tetragonal SrAg₂Te₂ (space group No. 139) / DFT (PBEsol) / average volume per atom 26 Å³/atom
BaPt(PO4)2 (space group C2/m) / DFT (r2SCAN) / average volume per atom 14 Å³/atom
cubic Ba₂YbSeO₆ (space group No. 225) / DFT (r2SCAN) / average volume per atom 14 Å³/atom
hexagonal Nd₃TiSb₅ (space group No. 193) / r2SCAN+rVV10 / average volume per atom 27 Å³/atom [measured: volume 26.08 Å³/atom (295 K, diffraction)]